Simulation summary

Formula, Symmetry, System, Theory, Result, observed
Cl–Si(O)(O)–O–Si–CH3 surface dimer (ε = +1%), -, -, DFT (PBE), strain and crowding energy 0.79 eV per dimer, -
CmBO3, P-1, -, r2SCAN meta-GGA, largest atomic moment 6.43 μB; magnetisation 0.00 T; lead of parallel spins over the best other order -8 meV per magnetic atom, -
c-BN, -, -, mBJ, theoretical band gap 5.80 eV, "band gap 6.4 eV (zincblende, 300 K, indirect)"
KTi2F6, No. 225, -, r²SCAN+U, theoretical least direct gap 0.79 eV, -
NbPSe, No. 71, -, r2SCAN meta-GGA, energy of formation -0.83 eV/atom, -
Ag3AsSe3, R3c, -2% biaxial strain in the (0001) plane, DFT (PBE), "hole mass (harmonic mean over directions) 0.548 m_e; energy relative to the unstrained cell 1.188 meV/atom; mean in-plane stress, positive in tension -0.376 GPa", -
BAs, No. 187, -, HSE06 hybrid DFT, theoretical band gap 0.91 eV, "BAs (cubic (zinc blende), F-43m): band gap 1.82 eV (single crystal, 300 K, UV-visible absorption)"
ZnUO4, R-3m, "temperature: 600, doping: 20", a constant relaxation time in r²SCAN with spin-orbit coupling, Seebeck coefficient with 10²⁰ electrons per cm³ at 600 K from the bands alone -488 μV/K; Seebeck coefficient with 10²⁰ holes per cm³ at 600 K from the bands alone 492 μV/K, -